{"formula": "La4IrSbSe2", "sg": "I4/mmm", "xc": "PBE", "net magnetic moment μ [μ_B/atom]": 0.00}
{"formula": "Ir3Te2Se6", "sg": "R-3", "xc": "r2SCAN", "formation enthalpy [eV atom⁻¹]": -0.30}
{"formula": "lithium perchlorate (LiClO4)", "sg": "Cmcm", "xc": "r2SCAN, of the electrons alone", "refractive index": 1.534, "double refraction": 0.012}
{"formula": "o-hafnium(IV) oxide", "sg": "Pca2_1", "case": "without spin polarization", "xc": "r2SCAN", "density [g/cm³]": 10.47, "cohesive energy [eV atom⁻¹]": 7.80, "experimental value": "HfO2 (phase not stated): cohesive energy 7.815 eV per atom (heats of formation); HfO2 (tetragonal, P42/nmc): density 10 g/cm³"}
{"formula": "CdAu5", "sg": "F-43m", "xc": "r2SCAN", "formation enthalpy [eV atom⁻¹]": 0.01}
{"formula": "rock-salt BaS", "sg": "Fm-3m", "xc": "AM05", "average volume per atom [A^3/atom]": 32.5, "experimental value": "volume 32.58 Å³/atom (diffraction)"}
{"formula": "Rb2MgH2F2", "sg": "I4/mmm", "xc": "r2SCAN", "net magnetic moment μ [μ_B/atom]": 0.00}
{"formula": "La2TiVO6", "sg": "C2/m", "xc": "r2SCAN+U", "net magnetic moment μ [μ_B/atom]": 0.00}